triclinic SmBO$_3$ (samarium orthoborate) [P$\bar{1}$, triclinic] by DFT-r2SCAN -> volume 12 Å³ per atom; vs measured: SmBO3 (P1): volume 11.80 Å³/atom (diffraction)